crystal, symmetry, theory, remark, result, experiment
nickel cobalt oxide NiCoO₃, "R3̄, No. 148", r²SCAN+rVV10, -, largest atomic moment 1.15 μB; magnetisation 0.27 T; size of the spin polarisation at Fermi level 100 %; lead of parallel spins over the best other order 55 meV per magnetic atom, -
Na4Cu3Cr6S12, P1, r²SCAN+rVV10, -, largest atomic moment 3.44 μB; magnetisation 0.53 T; lead of parallel spins over the best other order 7 meV per magnetic atom, -
chromium vanadium oxide CrVO₃, "Pnma, No. 62", r²SCAN+U, -, largest atomic moment 2.45 μB; magnetisation 1.21 T; lead of parallel spins over the best other order 3.2 meV per magnetic atom, -
MnUO4, Imma, r²SCAN+U, -, largest atomic moment 4.12 μB; magnetisation 0.75 T; lead of parallel spins over the best other order 5 meV per magnetic atom, -
manganese iron germanide MnFeGe, "P3̄m1, No. 164", PBE, -, largest atomic moment 2.74 μB; magnetisation 0.34 T; size of the spin polarisation at Fermi level 66 %; lead of parallel spins over the best other order -32 meV per magnetic atom, -
alpha-Mn₂GeO₄, -, r2SCAN, -, largest atomic moment 4.21 μB; magnetisation 0.00 T; lead of parallel spins over the best other order -36.9 meV per magnetic atom, -
manganese nickel antimonide MnNiSb, "P6₃mc, No. 186", r2SCAN, -, largest atomic moment 3.96 μB; magnetisation 0.94 T; size of the spin polarisation at Fermi level 52 %; lead of parallel spins over the best other order 100 meV per magnetic atom, "MnNiSb (F-43m): ordered moment = 3.79 μB (for Mn, at 15 K, by polarised neutron scattering); MnNiSb (Heusler, F-43m): saturation magnetisation = 0.892 T"
gadolinium osmium carbide GdOsC₂, "Amm2, No. 38", r²SCAN+rVV10, the magnetic order is undecided, largest atomic moment 6.96 μB; magnetisation 0.00 T; size of the spin polarisation at Fermi level 0.0 %; lead of parallel spins over the best other order -3 meV per magnetic atom, -
NaCrSe, P4/nmm, r²SCAN+rVV10, -, largest atomic moment 3.71 μB; magnetisation 0.00 T; lead of parallel spins over the best other order -563 meV per magnetic atom, -
lithium manganese fluoride Li₂MnF₄, "P2₁/c, No. 14", r²SCAN+U, -, largest atomic moment 4.26 μB; magnetisation 0.00 T; lead of parallel spins over the best other order -10 meV per magnetic atom, -
FeAuF6, I4/m, r²SCAN+U, -, largest atomic moment 3.90 μB; magnetisation 0.00 T; lead of parallel spins over the best other order -4.8 meV per magnetic atom, -
Li-Ce-Mg-Ir compound Li₂Ce₂MgIr₂, "Cmmm, No. 65", r2SCAN, -, largest atomic moment 0.14 μB; magnetisation 0.05 T; size of the spin polarisation at Fermi level 7 %; lead of parallel spins over the best other order 5 meV per magnetic atom, -
nickel iron chloride Ni₂FeCl₇, "C2/m, No. 12", r²SCAN+rVV10, -, largest atomic moment 3.92 μB; magnetisation 0.00 T; lead of parallel spins over the best other order -10 meV per magnetic atom, -
Mn-Pd-Pt compound Mn₆Pd₃Pt₇, "Pm3̄m, No. 221", r2SCAN, -, largest atomic moment 4.05 μB; magnetisation 0.00 T; size of the spin polarisation at Fermi level 0.0 %; lead of parallel spins over the best other order -139 meV per magnetic atom, -
niobium vanadium nitride Nb₂V₂N₅, "C2/m, No. 12", r2SCAN, -, largest atomic moment 0.74 μB; magnetisation 0.00 T; size of the spin polarisation at Fermi level 0.0 %; lead of parallel spins over the best other order -20 meV per magnetic atom, -
Rb2Fe2O3F2, R32, PBE, -, largest atomic moment 3.23 μB; magnetisation 0.00 T; lead of parallel spins over the best other order -590 meV per magnetic atom, -